First-principles data

Au<sub>2</sub>Ge<sub>2</sub>Sm (P2<sub>1</sub>/m, #11)
functional: DFT (r2SCAN)
formation energy from the elements: -0.6 eV/atom

Al<sub>2</sub>Ir (P4/mmm, #123)
functional: DFT-PBEsol
in-plane ρ<sub>0</sub> × λ (⊥ c): 10.29 10⁻¹⁶ Ω m²
ρλ along the c-axis: 15.87 10⁻¹⁶ Ω m²

ceria (CeO2) (Fm-3m), +1.5% biaxial strain in the (001) plane, other dimensions held
functional: DFT (r2SCAN)
nearest-neighbor distance averaged over all atoms: 2.377 Å
shortest O–neighbor distance in the first coordination shell: 2.377 Å
largest O–ligand distance in the first coordination shell: 2.377 Å

potassium hexachlorotantalate(V) (P312, #149)
functional: hybrid DFT (HSE06)
calculated bandgap energy: 4.2 eV

CdH<sub>6</sub>LuRu (F-43m, #216)
functional: DFT-PBEsol
mean atomic volume: 9 Å³/atom

forsterite (magnesium orthosilicate)
functional: mBJ
calculated lowest direct band-gap energy E<sub>dir</sub>: 7.191 eV
observed: band gap 7.8 eV (forsterite)

LaTa<sub>2</sub> (Fd-3m, #227)
functional: DFT-PBE
theoretical density: 11.94 g/cm^3
energy relative to competing phases: 347 meV atom⁻¹
energy of cohesion: 6.49 eV/atom
DOS at the Fermi level: 1.21 per eV per atom

AgGd<sub>4</sub>Mg<sub>2</sub>Ni<sub>2</sub> (Cmmm, #65)
functional: DFT (r2SCAN)
energetic preference for ferromagnetism over the lowest-lying alternative ordering: 0.0 meV per magnetic atom

NbCu2Ir (P4/mmm)
functional: DFT (r2SCAN)
incompressibility: 208 GPa

Cm<sub>3</sub>NCl<sub>6</sub> (P-1, #2)
functional: r²SCAN+rVV10
remark: the magnetic order is undecided
max. atomic moment: 6.37 μB
J<sub>s</sub>: 0.00 T
energetic preference for ferromagnetism over the lowest-lying alternative ordering: -12 meV per magnetic atom

hexagonal mercury(II) oxide (P3<sub>1</sub>21, #152)
functional: r²SCAN+rVV10
mean atomic volume: 16 Å³/atom
observed: HgO (Imm2): volume 16.13 Å³/atom (diffraction)

N<sub>3</sub>TaW<sub>2</sub> (P-6m2, #187)
functional: DFT-PBEsol
intrinsic resistivity at 300 K: 40 μΩ cm

LaNiZn (P-62m, #189)
functional: DFT (r2SCAN)
theoretical density: 7.38 g/cm^3
energy relative to competing phases: 7 meV atom⁻¹
energy of cohesion: 3.70 eV/atom
DOS at the Fermi level: 0.70 per eV per atom

PtSiZr (F-43m, #216)
functional: DFT (LDA)
mean atomic volume: 18 Å³/atom
observed: PtSiZr (Pnma): volume 16.17 Å³/atom (295 K, diffraction)

F<sub>5</sub>H<sub>4</sub>Na<sub>9</sub> (Pmmn, #59)
functional: HSE06+D3
calculated bandgap energy: 5.4 eV

CCa<sub>2</sub>O<sub>6</sub>Si (R32, #155)
functional: MACE-MPA-0 (machine-learned potential)
formation energy from the elements: -2.6 eV/atom

GaInLi<sub>2</sub>Te<sub>4</sub> (I-4, #82)
functional: r²SCAN+rVV10
theoretical density: 4.73 g/cm^3
energy relative to competing phases: 1 meV atom⁻¹
energy of cohesion: 3.10 eV/atom

GaNaSe<sub>2</sub> (I4/mcm, #140)
functional: BLYP
calculated lowest direct band-gap energy E<sub>dir</sub>: 1.659 eV

C<sub>2</sub>NbTa (P-3m1, #164)
functional: PET-OMAD-S (machine-learned potential)
mean atomic volume: 11 Å³/atom

gallium selenide, two-dimensional structure, two layers, turned 180°, Se over a hollow
functional: PBEsol+D3(BJ)
bilayer binding energy: 0.508 J m⁻²

marcasite-type ruthenium diarsenide, -2.25% biaxial strain in the (100) plane
functional: DFT-PBEsol
mean atomic volume: 16 Å³/atom
observed: unstrained RuAs2 (Pnnm): volume 16.61 Å³/atom (diffraction)

complex of one Sn impurity and an adjacent vacancy (CN = 4 vacant site) in polar-phase HfO<sub>2</sub> with Δμ(O) = −3 eV
functional: r²SCAN (Freysoldt)
trap depth of the first electron: 2.62 eV
relaxation energy of the first added electron: 1.43 eV
optical depth of the first trapped electron: 4.05 eV
binding energy: 0.185 eV

wurtzite aluminum nitride, at 4 GPa
functional: DFT-PBEsol
lattice parameter along the a axis: 3.094 Å
c lattice constant: 4.946 Å
theoretical density: 3.319 g/cm^3
nearest-neighbor distance averaged over all atoms: 1.879 Å
shortest N–neighbor distance in the first coordination shell: 1.879 Å
largest N–ligand distance in the first coordination shell: 1.891 Å
observed: AlN (P63mc) at ambient pressure: density 3.255 g/cm³ (ceramic, 98-99.8% purity); AlN (wurtzite, P63mc) at ambient pressure: a = 3.112 Å (300 K)

Cs<sub>2</sub>F<sub>6</sub>NaTl (Fm-3m, #225)
functional: DFT (r2SCAN)
incompressibility: 40 GPa

allabogdanite (Fe2P) (Pnma)
functional: DFT-PBE
theoretical density: 7.29 g/cm^3
energy relative to competing phases: -28 meV atom⁻¹
energy of cohesion: 4.91 eV/atom
DOS at the Fermi level: 1.06 per eV per atom
observed: density 6.86 g/cm³ (allabogdanite)

CdCuP<sub>2</sub>Sc (P3m1, #156)
functional: DFT (r2SCAN)
theoretical density: 5.06 g/cm^3
energy of cohesion: 3.87 eV/atom
DOS at the Fermi level: 0.07 per eV per atom

AlInO<sub>3</sub> (R32, #155)
functional: HSE06@PBE
calculated lowest direct band-gap energy E<sub>dir</sub>: 4.249 eV

Cs3OI (P63/mmc)
functional: hybrid DFT (HSE06)
calculated E<sub>g</sub> (direct): 2.94 eV

FeIr<sub>2</sub>Mn<sub>6</sub>Os (I4<sub>1</sub>md, #109)
functional: DFT (r2SCAN)
mean atomic volume: 14 Å³/atom

AsCuK<sub>6</sub>O<sub>2</sub>(100) surface (C2/m, #12)
functional: HSE06, with the vacuum from r²SCAN+rVV10
E<sub>vac</sub> − E<sub>VBM</sub> (HSE06): 1.86 eV
depth of the HSE06 conduction band minimum below the vacuum level: 0.40 eV

alpha-PbO2-type GeO2 (Pbcn)
functional: hybrid DFT (HSE06)
calculated E<sub>g</sub> (direct): 4.07 eV
theoretical density: 6.38 g/cm^3
energy relative to competing phases: 38 meV atom⁻¹
observed: GeO2 (phase not stated): density 4.28 g/cm³; GeO2 (rutile, P42/mnm): band gap 4.68 eV

RbSeTl (P-43m, #215)
functional: r²SCAN+rVV10
theoretical density: 5.93 g/cm^3
energy relative to competing phases: 69 meV atom⁻¹
energy of cohesion: 2.78 eV/atom